ordered Hf$_{0.5}$Ti$_{0.5}$O$_2$ (space group #88), $\mathrm{Ti_{Hf}}$ center; r²SCAN with HSE06 band edges; no. of unpaired electrons for defect charge +2 0.00; no. of unpaired electrons for defect charge 0 0.00; no. of unpaired electrons for defect charge -1 1; no. of unpaired electrons for defect charge -2 2
GeSe (germanium selenide) (space group #194), at 2 GPa; r²SCAN+rVV10; volume per atom 21.7 A^3/atom; vs observed: GeSe (Pnma) at ambient pressure: volume 22.91 Å³/atom (diffraction)
HfAlGe (space group Cmcm); r2SCAN meta-GGA; unit-cell edge length a 3.842 Å; unit cell dimension b 14.44 Å; c 3.821 Å; ρ$_{calc}$ 8.711 g/cc; average distance from each atom to its closest neighbor 2.720 Å; minimum first-shell coordination distance d$_{min}$ of Hf 2.725 Å
Sr$_3$Zn$_2$Ge$_2$ (space group #12); r2SCAN meta-GGA; wavelength of the dip in R(λ) 420 nm; reflectance at the dip minimum 40 %